ScHf5N5 (P-1) / DFT (r2SCAN) / a-axis length: 4.534 Å / b-axis length: 5.531 Å / c lattice constant: 6.369 Å
hexagonal InGaO3 (P63/mmc), +1.6% biaxial strain in the (11-20) plane / DFT (r2SCAN) / a-axis length: 3.356 Å / c lattice constant: 12.27 Å / crystal density: 6.558 g/cm³ / mean nearest-neighbor separation: 2.002 Å / minimum distance from In to its nearest neighbors: 2.195 Å / maximum distance from In to its first-shell neighbors: 2.224 Å; vs measured: unstrained InGaO3 (P63/mmc): a = 3.31, c = 12.039 Å (database record of J. Inorg. Nucl. Chem. 30)
Y₃Zr₂N₄ (P-3m1, #164), W_Zr center, 1/8 substitution / DFT (r2SCAN) / a-axis length: 3.348 Å / c lattice constant: 13.96 Å / doped-site bond distance d_avg, averaged over the 6 nearest neighbours: 2.276 Å / lattice volume change on a per-atom basis: -1.181 %
Fe5Co2 (C2/m), +3% uniaxial strain along [010] / DFT-PBEsol / a-axis length: 8.764 Å / b-axis length: 2.883 Å / c lattice constant: 6.209 Å / crystal density: 8.495 g/cm³ / mean nearest-neighbor separation: 2.427 Å / minimum distance from Fe to its nearest neighbors: 2.427 Å
ScZnGe (P6₃/mmc, #194), Sb_Ge center, 1/12 substitution / DFT (r2SCAN) / a-axis length: 4.117 Å / c lattice constant: 14.69 Å / doped-site bond distance d_avg, averaged over the 3 nearest neighbours: 2.603 Å / lattice volume change on a per-atom basis: 1.596 %
TaMoRuCo₄Rh (Amm2, #38) / DFT (r2SCAN) / a-axis length: 4.178 Å / b-axis length: 5.253 Å / c lattice constant: 9.037 Å / crystal density: 12.00 g/cm³ / mean nearest-neighbor separation: 2.522 Å / minimum distance from Mo to its nearest neighbors: 2.536 Å
FeCoPd₂ (I4/mmm, #139) / DFT-PBEsol / a-axis length: 3.734 Å / c lattice constant: 7.435 Å / crystal density: 10.50 g/cm³ / mean nearest-neighbor separation: 2.634 Å / shortest interatomic distance: 2.634 Å
CaScCuS3 (Cmcm), Cl substituting for S (5-fold site), 1 in 18 / DFT (r2SCAN) / a-axis length: 3.745 Å / b-axis length: 12.52 Å / c lattice constant: 9.775 Å / d_avg (doped site to nearest atom): 2.490 Å / lattice volume change on a per-atom basis: 0.641 %
Zr₂Ti₃VO₂ (Imm2, #44), under uniaxial strain of -2.4% in the [010] direction / DFT (r2SCAN) / a-axis length: 4.646 Å / b-axis length: 5.822 Å / c lattice constant: 8.388 Å / crystal density: 5.986 g/cm³ / mean nearest-neighbor separation: 2.127 Å / minimum distance from Zr to its nearest neighbors: 2.323 Å
K₂PbCr₂O₈ (R-3m, #166) / DFT (r2SCAN) / a-axis length: 5.693 Å / c lattice constant: 20.89 Å
YCu (Cmcm) / DFT-PBEsol / a-axis length: 3.687 Å / b-axis length: 10.17 Å / c lattice constant: 4.426 Å / crystal density: 6.101 g/cm³ / mean nearest-neighbor separation: 2.728 Å
Ti₆In₂N (P-3m1, #164), under 3 GPa / DFT (r2SCAN) / a-axis length: 5.883 Å / c lattice constant: 4.765 Å / crystal density: 6.173 g/cm³ / mean nearest-neighbor separation: 2.263 Å / minimum distance from Ti to its nearest neighbors: 2.072 Å / maximum distance from Ti to its first-shell neighbors: 2.072 Å